Computed values

HSE06 gives Eu2B5O9Cl (Pnn2, orthorhombic) a calculated lowest direct bandgap of 3.35 eV.
HSE06 predicts that Ba2MnBr6 (P21/c, monoclinic) has a calculated lowest direct bandgap of 4.75 eV.
As measured, MgTe (F-43m) has a band gap of 3.5 eV (quoted in the Experimental column of Table 1). As measured, MgTe (phase not stated) has a band gap of 3.5 eV (approximate value). HSE06 predicts that MgTe (magnesium telluride) (R-3m, rhombohedral) has a calculated lowest direct bandgap of 3.36 eV, a calculated E_g (with SOC) of 3.16 eV and a calculated direct gap E_g,dir with spin-orbit coupling included of 3.18 eV.
In the lab, SrGeO3 (cubic perovskite, Pm-3m) shows a smallest direct gap of 3.5 eV and a band gap of 2.7 eV. HSE06 gives SrGeO3 (strontium germanate) (C2/c, monoclinic) a calculated lowest direct bandgap of 4.95 eV and a calculated E_g (with SOC) of 4.86 eV.
r²SCAN+rVV10 predicts that Rb2Y2Te3S (P3m1, trigonal) has a calculated lowest direct bandgap of 2.28 eV and a calculated E_g (with SOC) of 1.16 eV.
HSE06 predicts that Sb16Se21S3 (P-1) has a calculated lowest direct bandgap of 1.53 eV.
r²SCAN0 gives pyrite-type nickel disulfide (Pa-3, cubic) (based on the r2SCAN crystal structure) a calculated lowest direct bandgap of 4.03 eV.
Experimentally, Sc2O3 (Ia-3) has an optical gap of 5.65 eV (polycrystal, Tauc analysis of the UV absorption edge). HSE06 gives C-type scandium(III) oxide a calculated lowest direct bandgap of 5.71 eV.